Q: What does SevenNet-l3i5 (machine-learned potential) give for Fe2PtPd (P4/mmm) (+1.6% biaxial strain in the (001) plane)?
A: The lowest optical phonon at the zone centre (negative if imaginary) is -74.02 cm⁻¹.

Q: What does DFT-r2SCAN give for hexagonal manganese monoselenide (MnSe) (#186) (calculated at 300 K)?
A: The frequency below which heat is carried in 100 nm grains (50%) is 52 cm-1 and the frequency below which heat is carried in 100 nm grains (90%) is 114 cm-1.

Q: What does DFT-r2SCAN give for orthorhombic HfCu6Al (#25)?
A: The electrons per atom (filled shells, Hf 5d) is 3.4, the band centre from the Fermi level (filled shells, Hf 5d) is -3.07 eV, the electrons per atom (filled shells, Cu 3d) is 9.7, the band centre from the Fermi level (filled shells, Cu 3d) is -3.65 eV, the electrons per atom (filled shells, Al 3p) is 2.8 and the band centre from the Fermi level (filled shells, Al 3p) is -4.08 eV.

Task: estimate the DFT-HSE06 result for ilmenite-type lithium metaniobate (#148) (+1.5% strain applied along the [1-100] axis).
Answer: lattice constant a 5.243 Å, lattice constant c 14.27 Å, density 4.388 g/cm³, mean distance to the nearest neighbour 1.924 Å, shortest distance from Nb to its first shell of neighbours 1.870 Å and longest distance from Nb to its first shell of neighbours 2.130 Å
Experimentally, unstrained LiNbO3 (R-3) has a = 5.212, c = 14.356 Å (powder, Powder X-ray Rietveld refinement). Experimentally, unstrained LiNbO3 (trigonal, R3c) has a density of 4.64 g/cm³ (X-ray density).

Q: What does DFT-r2SCAN give for tetragonal CaZn2Al6 (#123)?
A: The unscreened plasma energy of free electrons is 7.02 eV, the least unscreened plasma energy over polarisations is 4.40 eV, the lowest plasmon is 14.20 eV, the plasmonic quality −ε1/ε2 at 633 nm is 0.66, the sunlight absorbed by an opaque piece is 23 % and the daylight through a 10 nm film is 10 %.

Q: What does r²SCAN+rVV10 give for triclinic C24H24I6N12O2 (#2)?
A: The formation energy is -0.08 eV/atom.

Task: estimate the DFT-r2SCAN result for a random mixed crystal of Cu0.375Ga0.625N (#186).
Answer: volume 11.2 Å³/atom

Task: estimate the HSE06 + spin-orbit coupling result for conduction-band electrons in monoclinic LaAl3O6 (#15).
Answer: Seebeck coefficient at 600 K (doping 1e+18 per cm³) -473 μV/K, Seebeck coefficient at 600 K (doping 1e+19 per cm³) -278 μV/K and Seebeck coefficient at 600 K (doping 1e+20 per cm³) -114 μV/K